r²SCAN predicts that Cs2Rb2RuO4 (C2/m) has a ΔH_f of -1.36 eV per atom.
r²SCAN+rVV10 gives CPONCl2 (P2_1/c) a shortest C–O distance of 1.17 Å, a shortest C–N distance of 1.21 Å, a shortest P–N distance of 1.69 Å and a shortest P–Cl distance of 2.07 Å.
r²SCAN+D3(BJ) predicts that C20H12N4S4 (C2/c) (P = 2 GPa) has a volume per atom of 9.8 Å³ per atom. As measured, C20H12N4S4 (C2/c) at ambient pressure has a volume of 11.37 Å³/atom (293 K, diffraction).
r²SCAN gives Y8NiAg2 (C2/m) a calculated energy band gap of 0.00 eV.